| Compound | Symmetry | Method | Bandgap pressure coefficient αP [meV/GPa] | Calculated band-gap deformation potential dE_g/d ln V [eV] | Calculated logarithmic volume derivative of the minimum direct bandgap [eV] | Bulk modulus (K) [GPa] | lab value |
|---|---|---|---|---|---|---|---|
| magnesium titanate | I4/mcm | r2SCAN | 4.3 | -0.84 | -1.07 | 194 | MgTiO3 (R-3): bulk modulus 161 GPa (single crystal, high-pressure single-crystal X-ray diffraction) |